First-principles data

Calculations on Ta3Ni3BP2 in P-62m, hexagonal with r2SCAN (remark: the magnetic order is undecided) yield a net spin moment of 0.1 Bohr magnetons per atom.
With PBE, we obtain for antiperovskite Ti3TlN a net spin moment of 0.0 Bohr magnetons per atom.
With r²SCAN+U+rVV10, we obtain for Tl2CoI4 in P21, monoclinic a net spin moment of 0.0 Bohr magnetons per atom.
With PBE, we obtain for Th3Si5 in P-62m, hexagonal a net spin moment of 0.0 Bohr magnetons per atom.
Calculations on KZnScSe3 in Cmcm with r²SCAN+rVV10 yield a net spin moment of 0.0 Bohr magnetons per atom.
Calculations on Y2C2Se in C2/m with r²SCAN+rVV10 yield a net spin moment of 0.0 Bohr magnetons per atom.
Calculations on S2O3Cl3 in C2, monoclinic with r²SCAN+D4 yield a net spin moment of 0.0 Bohr magnetons per atom.
Calculations on CaPt(OH)6 in P-31c, trigonal with r²SCAN+rVV10 yield a net spin moment of 0.0 Bohr magnetons per atom.
Calculations on ordered W0.5Mo0.5O3 in Pc, monoclinic with r2SCAN yield a net spin moment of 0.0 Bohr magnetons per atom.
Calculations on AcGeTe6 in Cm, monoclinic with r²SCAN+D4 yield a net spin moment of 0.0 Bohr magnetons per atom.
Calculations on RuOCl2F in P42/mnm, tetragonal with r²SCAN+rVV10 yield a net spin moment of 0.0 Bohr magnetons per atom.
With r2SCAN, we obtain for CrTiTe2 in P-3m1, trigonal a net spin moment of 0.0 Bohr magnetons per atom.
With r²SCAN+U, we obtain for alpha-CoV2O6 in C2/m (remark: the magnetic order is undecided) a net spin moment of 0.0 Bohr magnetons per atom. Experiment gives it a saturation moment per atom of 0.5 μB (powder, in a saturating field, 2 K, SQUID-VSM).
With HSE06, we obtain for BaSr5O6 in P4/mmm, tetragonal a net spin moment of 0.0 Bohr magnetons per atom.
Calculations on CuB2PS6 in C2, monoclinic with HSEsol yield a net spin moment of 0.0 Bohr magnetons per atom.
With r2SCAN, we obtain for Li6BeO4 in P63mc, hexagonal a net spin moment of 0.0 Bohr magnetons per atom.
Calculations on LiCa2Ga in Fm-3m with PBEsol yield a net spin moment of 0.0 Bohr magnetons per atom.
Calculations on Ti2TeCl4 in C2/c with r²SCAN+U+rVV10 yield a net spin moment of 0.0 Bohr magnetons per atom.
With r2SCAN, we obtain for EuIrC2 in Amm2, orthorhombic (remark: the magnetic order is undecided) a net spin moment of 0.0 Bohr magnetons per atom.
With r²SCAN+rVV10, we obtain for BeSnF4 in P4/n, tetragonal a net spin moment of 0.0 Bohr magnetons per atom.
With r²SCAN+rVV10, we obtain for CsTlCl3 in P21/c, monoclinic a net spin moment of 0.0 Bohr magnetons per atom.
Calculations on KBeAs in P4/nmm, tetragonal with HSE06 yield a net spin moment of 0.0 Bohr magnetons per atom.
With r²SCAN+U+rVV10, we obtain for MnBr2 in R-3m, rhombohedral a net spin moment of 0.0 Bohr magnetons per atom.
Calculations on RbKI2Br4 in P2/m with r²SCAN+rVV10 yield a net spin moment of 0.0 Bohr magnetons per atom.
With r²SCAN+rVV10, we obtain for Cs4CdP2 in R-3m, rhombohedral a net spin moment of 0.0 Bohr magnetons per atom.
With r2SCAN, we obtain for GdB5O9 in P1, triclinic (remark: the magnetic order is undecided) a net spin moment of 0.5 Bohr magnetons per atom.
With r2SCAN, we obtain for Zr2PdH2 in I4/mmm, tetragonal a net spin moment of 0.0 Bohr magnetons per atom.
With r²SCAN+U, we obtain for MnTaO3F in P21 a net spin moment of 0.0 Bohr magnetons per atom.
With PBE, we obtain for KMnSe2 in C2/c, monoclinic a net spin moment of 0.0 Bohr magnetons per atom.
Calculations on SrPdTl2 in Cmcm, orthorhombic with r²SCAN+rVV10 yield a net spin moment of 0.0 Bohr magnetons per atom.
Calculations on MnAlSi in I4mm, tetragonal with r2SCAN yield a net spin moment of 0.0 Bohr magnetons per atom.
Calculations on Cu2Mg3S4 in P-43m, cubic with r2SCAN yield a net spin moment of 0.0 Bohr magnetons per atom.